Computed values

crystal	symmetry	system	measured	method	remark	result
Y<sub>3</sub>NiAl<sub>3</sub>Ge<sub>2</sub>	P31m	-	-	v2-sregTM	-	electronic density of states near the Fermi level (within about 0.4 eV) 0.447 states/eV per atom
K4Fe3F12	C2/m	-	-	r²SCAN+U	-	n(K 3p) per atom summed over filled states 6.0; occupied K 3p band centre relative to the VBM -12.48 eV; n(Fe 3d) per atom summed over filled states 5.7; occupied Fe 3d band centre relative to the VBM -5.92 eV; n(F 2p) per atom summed over filled states 5.7; occupied F 2p band centre relative to the VBM -4.55 eV
K<sub>2</sub>CdSn	Cmcm	-	-	DFT-r2SCAN	-	elastic stiffness constant C<sub>11</sub> 31.5 GPa; elastic stiffness constant C<sub>12</sub> 5.5 GPa; elastic stiffness constant C<sub>13</sub> 5.3 GPa; elastic stiffness constant C<sub>22</sub> 30.5 GPa; elastic stiffness constant C<sub>23</sub> 14.3 GPa; elastic stiffness constant C<sub>33</sub> 26.3 GPa
Ca<sub>6</sub>Ag<sub>5</sub>Ge	Cmmm	-	-	DFT-r2SCAN	-	n(Ag 4d) per atom summed over filled states 9.9; DOS-weighted average of E − E<sub>F</sub> over occupied Ag 4d states -5.00 eV; n(Ge 4s) per atom summed over filled states 1.8; DOS-weighted average of E − E<sub>F</sub> over occupied Ge 4s states -7.94 eV; n(Ge 4p) per atom summed over filled states 4.2; DOS-weighted average of E − E<sub>F</sub> over occupied Ge 4p states -1.52 eV
Co<sub>3</sub>O<sub>2</sub>F<sub>4</sub>	P2<sub>1</sub>/c	-	-	r²SCAN+U	-	average on-site harmonic force constant for cobalt 265 N/m; average on-site harmonic force constant for oxygen 235 N/m; average on-site harmonic force constant for fluorine 112 N/m
hexagonal sodium bismuthide	P6<sub>3</sub>/mmc	-	Na3Bi (bilayer (two triple layers), (001) oriented, P63/mmc): band gap = 0.41 eV (few layers, film, 2 layers, 5 K, scanning tunnelling spectroscopy); Na3Bi (monolayer (single triple layer), (001) oriented, P63/mmc): band gap = 0.44 eV (monolayer, film, 5 K, scanning tunnelling spectroscopy)	DFT-HSE06	-	theoretical direct gap E<sub>g</sub>^dir 0.25 eV; bandgap calculated with spin–orbit coupling (SOC) 0.00 eV
La2Pd3As	Fmmm	-	-	DFT-r2SCAN	-	colour parameter L* 74; color coordinate a* 0.00; CIE b* 1; CIELAB chroma 1
MoO<sub>3</sub> (molybdenum trioxide)	Pc	-	-	r²SCAN+SOC	-	intrinsic Seebeck coefficient at 900 K -336 μV K⁻¹
cubic strontium fluoride	-	-	-	DFT-HSE06	-	theoretical band-gap energy 9.02 eV
Mn<sub>2</sub>CoAl	P4mm	(110) surface, 4.0 Å slab	-	DFT-r2SCAN	doubtful: a reported test of magnetic order or of stability may not show what is said of it	magnetic moment per atom 2.25 μB/atom
C<sub>13</sub>H<sub>15</sub>NO<sub>2</sub>	P-1	-	-	r²SCAN+rVV10	-	shear modulus of elasticity 5.9 GPa; elastic modulus (E) 15.5 GPa; Poisson coefficient 0.31; volumetric mass density 1.37 g/cm^3; bulk modulus under hydrostatic loading 12.5 GPa; A^U 4.5
Sc<sub>8</sub>CN<sub>3</sub>S<sub>3</sub>	R-3m	-	-	DFT-r2SCAN	-	bare conduction-electron plasma energy E<sub>p</sub> 3.22 eV; smallest eigenvalue of the unscreened plasma frequency tensor 2.38 eV; first (lowest) plasmon energy 15.25 eV; solar absorptance α<sub>s</sub> (opaque) 61 %; visible light transmittance of a 10 nm film 56 %; width of the energy range where the principal components of Re ε differ in sign 0.00 eV